First-principles data

crystal, symmetry, system, method, remark, result, expt.
Ba2CdB6O12, R-3, -, DFT-r2SCAN, -, Ba RMS displacement per axis at 298 K 0.098 Å; Cd RMS displacement per axis at 298 K 0.093 Å; B RMS displacement per axis at 298 K 0.097 Å; O RMS displacement per axis at 298 K 0.114 Å, -
Ge3Se2S, C2/m, holes, HSE06 with spin–orbit coupling, -, Seebeck coefficient at 600 K and a carrier concentration of 1e+18 cm⁻³ 176 μV/K; Seebeck coefficient at 600 K and a carrier concentration of 1e+19 cm⁻³ 170 μV/K; Seebeck coefficient at 600 K and a carrier concentration of 1e+20 cm⁻³ 79 μV/K, -
Li2O2, P-62m, "C_O defect, site 4h at 1/3 2/3 0.19", r2SCAN with HSE06 band edges, further charges may be stable, (−2/−1) charge transition level above the VBM 2.26 eV; (−2/−1) charge transition level below the CBM 1.97 eV, -
(SF6)(F2), C2/m, (10-1) facet, r2SCAN+rVV10, -, surface formation energy 0.10 J/m2, -
Ba2OSe, Pmn21, N on Se's site, r2SCAN+rVV10 with HSE06 band edges, -, (0/+1) charge transition level above the VBM 0.60 eV; (0/+1) charge transition level below the CBM 2.30 eV; (−1/0) charge transition level above the VBM 1.52 eV; (−1/0) charge transition level below the CBM 1.38 eV, -
Be2BrCl3, Cm, -, r2SCAN+rVV10, -, closest Be–Cl contact distance 2.03 Å; closest Be–Br contact distance 2.19 Å, -
Mg2Pd8Si, Immm, -, DFT-r2SCAN, -, mean Bader effective charge QB of Mg 1.61 e; mean Bader effective charge QB of Pd -0.55 e; mean Bader effective charge QB of Si 1.20 e, -
PbAl2Te4, P4/nbm, -, r2SCAN+rVV10, -, mean Bader effective charge QB of Pb 0.91 e; mean Bader effective charge QB of Al 1.98 e; mean Bader effective charge QB of Te -1.22 e, -
Y2NiB4O10, P21/c, -, r2SCAN+U, -, "calculated smallest direct band-gap energy Eg,dir 4.35 eV", -
AlSiP, P3m1, -, DFT-r2SCAN, -, low-frequency dielectric constant 10.4, -
Zr3SnS, Pnma, -, DFT-r2SCAN, -, 450 nm reflectance 49 %; 550 nm reflectance 50 %; 633 nm reflectance 55 %; 650 nm reflectance 55 %, -
CsB3O5, P212121, holes, HSE06 with spin–orbit coupling, "The holes are so heavy that they may hop rather than move in bands, which the calculation assumes", Seebeck coefficient at 600 K and a carrier concentration of 1e+18 cm⁻³ 819 μV/K; Seebeck coefficient at 600 K and a carrier concentration of 1e+19 cm⁻³ 621 μV/K; Seebeck coefficient at 600 K and a carrier concentration of 1e+20 cm⁻³ 423 μV/K; Seebeck coefficient at 600 K and a carrier concentration of 1e+21 cm⁻³ 225 μV/K, -
RuRh3, Pm-3m, -, DFT-r2SCAN, -, closest Ru–Rh contact distance 2.68 Å, -
In5Bi3, I4/mcm, -, PBEsol with spin–orbit coupling, -, EPC constant λ 1.10; percentage of the electron-phonon coupling constant λ from the three lowest branches 22 %; Tc 3.7 K; superconducting critical temperature Tc (anisotropic calculation) 3.7 K; superconducting transition temperature from the McMillan formula 3.8 K; Allen-Dynes superconducting critical temperature 4.1 K, superconducting temperature 4.1 K (on a single crystal)
MgHfN2, R-3m, electrons, HSE06 with spin–orbit coupling, -, largest ratio of power factor to scattering time at 300 K 11 ×10¹⁰ W/(m K² s); largest ratio of power factor to scattering time at 600 K 30 ×10¹⁰ W/(m K² s); largest ratio of power factor to scattering time at 900 K 53 ×10¹⁰ W/(m K² s), -
B1 TaC, -, -, DFT-r2SCAN, -, elastic shear modulus 232 GPa; Young's modulus (Y) 567 GPa; Poisson's ratio ν 0.22; ρ 14.4 g/cm³; bulk modulus under hydrostatic loading 341 GPa; universal anisotropy index (5G_V/GR + KV/KR − 6) 0.28, "shear modulus 221 GPa, Young's modulus 540 GPa, Poisson's ratio 0.24 (experiment of Brown et al. 1966), density 14.5 g/cm³ (NaCl type, X-ray density), bulk modulus 330 GPa"
Tm(HCO2)3, R3m, -, DFT-r2SCAN, signs depend on the cell's orientation, Pockels tensor component r22 -2.19 pm/V; Pockels tensor component r51 -1.16 pm/V; Pockels tensor component r33 1.12 pm/V; Pockels tensor component r13 -0.64 pm/V, -
Rb4CdPu3O12, Im-3m, -, r2SCAN+U, -, size of the spin moment per plutonium atom with spin-orbit interaction included 1.82 μ_B, -
CoMnS2, P-4m2, -, r2SCAN+rVV10, -, net spin moment 0.50 μ_B/atom, -
ThVO4Br, C2/m, -, DFT-r2SCAN, -, avg. Bader vol. (Th) 18.1 Å³; avg. Bader vol. (V) 7.6 Å³; avg. Bader vol. (O) 16.1 Å³; avg. Bader vol. (Br) 34.8 Å³, -
Sn(100) on polar orthorhombic hafnia-structured ZrO2(110), -, -, r2SCAN+rVV10, this method failed a lab check: a work of adhesion's change between two substrates, ideal work of separation 0.800 J/m2; work of adhesion Wad (at most 2γ_metal) 0.801 J/m2; wetting angle θ 69.6 °, -
MnTiN, P4/mmm, -, DFT-PBEsol, -, bulk modulus B0 259 GPa, -
Na2Y2ZrSe6, C2/m, -, r2SCAN+rVV10, -, energy above the hull (EAH) 24 meV atom⁻¹; atomisation energy per atom 4.87 eV/atom; ρ 4.53 g/cm³, -
TiNb3Pd8, Immm, -, DFT-r2SCAN, doubtful: the cell and its end members may not have kept one structure, enthalpy of mixing ΔH_mix from the I4/mmm end members NbPd2 and TiPd2 -9.203 meV atom⁻¹, -
Sc6Pd2Si, P-62m, -, DFT-r2SCAN, -, closest Sc–Pd contact distance 2.72 Å; closest Sc–Si contact distance 2.77 Å, -
LaCo4Cu, P-6m2, -, DFT-r2SCAN, -, "normalized volume derivative of the magnetic moment, (V/M)(dM/dV) 0.75; bulk modulus under hydrostatic loading 127 GPa", -
LaS(100) on top of Y2SiO5(10-1), -, -, r2SCAN+rVV10, -, closest atomic contact across the interface 2.45 Å; interface dipole (ID) -0.79 eV, -
Rh2Al8Si, C2/m, -, DFT-r2SCAN, -, Im ε_inter at ħω = 3 eV 27; Im ε_inter at ħω = 5 eV 9.4, -
TaNbAl2, P4/mmm, -, DFT-r2SCAN, -, smallest aluminum–aluminum separation d_min 2.82 Å; closest Ta–Nb contact distance 2.82 Å, -
NpPu2N3, Immm, -, DFT-r2SCAN, -, calculated E_gap 0.00 eV, -
RhPt, Pmmn, -, DFT-PBEsol, -, calculated E_gap 0.00 eV, -
CrF3, Pnma, -, r2SCAN+U, -, elastic shear modulus 45.9 GPa; Young's modulus (Y) 103 GPa; Poisson's ratio ν 0.12; ρ 3.79 g/cm³; bulk modulus under hydrostatic loading 43.3 GPa; universal anisotropy index (5G_V/GR + KV/KR − 6) 2.9, "CrF3 (R-3c): density 3.8 g/cm³ (288 to 298 K), bulk modulus 29.2 GPa (high-pressure neutron powder diffraction)"